DFT results

Task: estimate the r2SCAN result for BaHgO2 (R-3m) (-1.5% biaxial strain in the (0001) plane).
Answer: cell length a 4.061 Å, lattice constant c 19.69 Å, density 6.553 g/cc, mean nearest-neighbor separation 2.157 Å, d_min(O–first shell) 1.982 Å and maximum distance from O to its first-shell neighbors 1.982 Å
In the lab, unstrained BaHgO2 (R-3m) shows a = 4.099, c = 19.355 Å (powder, diffraction).

Task: estimate the PBEsol result for CSi₃ (R3m, rhombohedral).
Answer: cell length a 3.313 Å, lattice constant c 18.00 Å, density 2.804 g/cc, mean nearest-neighbor separation 2.016 Å and min. internuclear distance 1.909 Å